Mg2ScCr3Se8 in R-3m, No. 166 by r²SCAN → electron density of states mass 4.2 m_e, effective density of conduction states at 300 K 2.2e+20 per cm³, distance to the next conduction band of its spin 0.01 eV, hole mass 1.3 m_e, hole density of states mass 2.1 m_e, effective density of valence states at 300 K 7.5e+19 per cm³
AgGeSiP3 in Cm, No. 8, P_Ge defect, defect formation energy minimized over growth conditions by r2SCAN with HSE06 band edges → formation energy with Fermi level at valence band top (charge +1) 1.29 eV, formation energy with Fermi level at valence band top (charge 0) 1.22 eV, formation energy with Fermi level at valence band top (charge -1) 1.34 eV, formation energy with Fermi level at valence band top (charge -2) 2.14 eV, formation energy with Fermi level at valence band top (charge -3) 2.92 eV
ScGa2 in Imma, No. 74 by r²SCAN → elastic constant (C11) 167 GPa, elastic constant (C12) 64.1 GPa, elastic constant (C13) 74.2 GPa, elastic constant (C22) 153 GPa, elastic constant (C23) 41.8 GPa, elastic constant (C33) 136 GPa
La2IrGe2 in C2/m, No. 12 by r²SCAN → volume 24 Å³/atom
amorphous hafnium aluminum oxide (Hf0.59Al0.41O1.795) by r2SCAN+rVV10 (remark: a learned potential made the glass) → mean Born charge (Al) 3.00 e, mean Born charge (Hf) 4.86 e, mean Born charge (O) -2.28 e
WS2 in P-6m2, No. 187, at 4.5 GPa by rVV10 → hole mass (harmonic mean over directions) 0.808 m_e; vs measured: WS2 (single layer, P63/mmc): hole mass 0.4 m_e (monolayer, film, 110 K, ARPES)
Sc3Ti2TaN6 in C2/m, No. 12 by r²SCAN → absorption of a small sphere in water (400 to 700 nm) 40 μm²/μm³, absorption of a small sphere in water (700 to 1350 nm) 4.6 μm²/μm³
TaMn4Al3 in P4/mmm, No. 123 by r²SCAN (remark: doubtful: the run may have ended in a false, metastable or unconverged electronic or spin state) → lattice constant a 3.052 Å, lattice constant c 11.59 Å, density 7.408 g/cm³, mean distance to the nearest neighbour 2.576 Å